At the r2SCAN level, LiN in Immm shows a mass density of 1.95 g/cm3, a decomposition energy (negative if stable) of -42 meV per atom, an E_coh per atom of 3.57 eV per atom and a DOS at the Fermi level of 0.18 per eV per atom.
According to PET-OMAD, quasi-harmonic to first order (on a structure that the potential relaxed and DFT didn't), Zr₃S in P-6m2 has an average linear thermal expansion coefficient at room temperature (machine-learning potential) of 7.1 ppm/°C, a MLIP-predicted mean CLTE, 300 K to 1000 K of 7.6 ppm/°C, an average Grüneisen parameter at room temperature from a machine-learning potential of 1.12, a MLIP-predicted coefficient of thermal expansion αa at room temperature of 6.4 ppm/°C, a linear thermal expansivity parallel to b at room temperature (machine-learned force field) of 6.4 ppm/°C and a coefficient of linear thermal expansion parallel to c at room temperature (machine learning force field) of 8.6 ppm/°C.
Experiment gives CuZn (Pm-3m) a resistivity of 6 μΩ cm (298 K). At the PBEsol level, β-brass (CuZn) shows an electrical resistivity at 300 K of 4.4 micro-ohm cm.
According to PBEsol, CuZr₃Te₆ in P2₁/m has an enthalpy of formation of -0.78 eV per atom.
According to PBEsol, Hf₂Ge in I4/mcm (under 6 GPa pressure) has an average DOS within approximately ±0.2 eV of the Fermi level of 0.381 states/eV per atom, a polarization-averaged intraband plasma energy of 3.864 eV, a Drude ħω_p (ab-plane component) of 3.025 eV, an intraband plasma frequency ωp (E ∥ c) of 5.146 eV, a direction-averaged ρλ of 17.42 10⁻¹⁶ Ω m² and an ab-plane ρ × λ of 25.79 10⁻¹⁶ Ω m².
Experiment gives unstrained Al (Fm-3m) a plasma energy of 15 eV and a product of resistivity and mean free path of 7.6 10⁻¹⁶ Ω m² (single crystal, by Fuchs' model, residual resistivity against thickness). At the PBEsol level, face-centered cubic aluminium (-1% [110] uniaxial strain) shows an average DOS within approximately ±0.2 eV of the Fermi level of 0.381 states/eV per atom, an average band velocity magnitude at EF of 14.89 10⁵ m/s, a polarization-averaged intraband plasma energy of 12.43 eV, a direction-averaged ρλ of 5.031 10⁻¹⁶ Ω m², an elastic strain energy of 0.869 meV per atom and a σ_uniaxial (tensile > 0) of -1.392 GPa.
According to PET-OMat-S (machine-learned potential), SrNi2As2 in I4/mmm has a volume of 17.9 Å³/atom.
According to PBE, NbMnCo₂As₂ in I-42d has a total magnetic moment per atom of 0.67 μB per atom.
According to r2SCAN, Ti₂NbO₂N₃ in C2/m has a volume of 11.9 Å³/atom.
According to HSE06, Lu3InN4 in Pm-3m has a calculated smallest direct band-gap energy Eg,dir of 0.75 eV.
At the r2SCAN level, Cu₂AuTaSe₄ in P-42m shows an electron density-of-states effective mass of 0.601 m0, a minimum directional electron effective mass of 0.642 m0, a m*e along the heaviest axis of 0.685 m0, a CB to CB+1 separation ΔE at the CBM k-point of 0.50 eV, a DOS effective mass md* for holes of 1.335 m0 and an effective hole mass mh* along the direction of smallest mass of 0.504 m0.
According to r2SCAN, LiTiCuZn in F-43m has a mass density of 5.55 g/cm3, a decomposition energy (negative if stable) of 129 meV per atom, an E_coh per atom of 2.95 eV per atom and a DOS at the Fermi level of 0.45 per eV per atom.